First-principles data

r2SCAN run on In₂YCa [P4/mmm, no. 123] finished: volume = 27.2 Å³ per atom
optB88-vdW run on CuPd₂Hf [I4/mmm, no. 139] finished: volume = 15.6 Å³ per atom
r2SCAN+rVV10 run on sodalite-type AlPO₄ [P-43n, no. 218] finished: volume = 19.0 Å³ per atom; vs measured: volume = 20.21 Å³/atom (20 K, diffraction)
PBEsol run on InFe₂Ti [P4/mmm, no. 123] finished: volume = 13.5 Å³ per atom
PET-OMat-S (machine-learned potential) run on Ti2NbMn3 [P4/mmm] finished: volume = 13.7 Å³ per atom
r2SCAN run on VCr₃AlS₈ [R3m, no. 160] finished: volume = 18.2 Å³ per atom
HSE06 run on Ni₂Co₃Ba [P6/mmm, no. 191] (remark: doubtful: the cell isn't fully relaxed) finished: volume = 16.5 Å³ per atom
PET-OMat-S (machine-learned potential) run on Ag2Cu2CrTe4 [C2/m] finished: volume = 22.6 Å³ per atom
PBEsol run on Pb₃RhLa [I4mm, no. 107] finished: volume = 26.9 Å³ per atom
LDA run on Mo₂SnS₅Se [Cm, no. 8], biaxial ε_∥ = -3%, (001) plane finished: volume = 18.7 Å³ per atom
MACE-MPA-0 (machine-learned potential) run on Rb2Li2PbO4 [C2/m] finished: volume = 15.2 Å³ per atom
r2SCAN run on ordered Cs₀.₅Rb₀.₅ReO₄ [R-3m, no. 166] finished: volume = 20.2 Å³ per atom